Simulation summary

Calculations on GeSi5TaTi2 in C2 with PBEsol+DMFT yield a linear specific heat coefficient γ of 6.894 mJ/(mol K²).

With PBEsol+DMFT, we obtain for Cu7Co in Fm-3m (on the lattice of Rh7Co) a linear specific heat coefficient γ of 19.072 mJ/(mol K²).

Calculations on CoCu10Pt in C2/m (external pressure of 6 GPa) with PBEsol+DMFT yield a linear specific heat coefficient γ of 46.33 mJ/(mol K²).

With PBEsol+DMFT, we obtain for NiCo2Pt in P3m1 a linear specific heat coefficient γ of 50.92 mJ/(mol K²).

With PBEsol+DMFT, we obtain for HfMo2C2 in R-3m a linear specific heat coefficient γ of 7.240 mJ/(mol K²).

With PBEsol+DMFT, we obtain for Ge2RuSn3Y3 in P-62m (under uniaxial strain of +1.5% in the [1-100] direction) a linear specific heat coefficient γ of 10.962 mJ/(mol K²).

Calculations on Al5Co2NiRu2 in Amm2 with PBEsol+DMFT yield a linear specific heat coefficient γ of 9.87 mJ/(mol K²).

Calculations on Mn3Fe2Ni2 in Imm2 with PBEsol+DMFT yield a linear specific heat coefficient γ of 60.711 mJ/(mol K²).

With PBEsol+DMFT, we obtain for B20 nickel monosilicide (NiSi) (under biaxial strain of -3% in the (001) plane) a linear specific heat coefficient γ of 1.202 mJ/(mol K²). In experiments on unstrained NiSi (Pnma), the Sommerfeld coefficient is 1.73 mJ/(mol K²).

Calculations on AlCo2Si in P4/mmm with PBEsol+DMFT yield a linear specific heat coefficient γ of 5.680 mJ/(mol K²).

With PBEsol+DMFT, we obtain for NiGaAs in F-43m a linear specific heat coefficient γ of 2.556 mJ/(mol K²).

With PBEsol+DMFT, we obtain for the (110) surface of Ru2Co3 in Immm (8.4 Å film) a linear specific heat coefficient γ of 56.50 mJ/(mol K²).

Calculations on C2VW in Pmm2 with PBEsol+DMFT yield a linear specific heat coefficient γ of 8.976 mJ/(mol K²).

With PBEsol+DMFT, we obtain for AuGa2PdZr2 in P-3m1 (P-3m1 ordering, 25% unlike pairs) a linear specific heat coefficient γ of 8.154 mJ/(mol K²).

With PBEsol+DMFT, we obtain for CoGe6La in P4/mmm a linear specific heat coefficient γ of 12.912 mJ/(mol K²).

Calculations on AlCoMoNi in Pmmm with PBEsol+DMFT yield a linear specific heat coefficient γ of 23.208 mJ/(mol K²).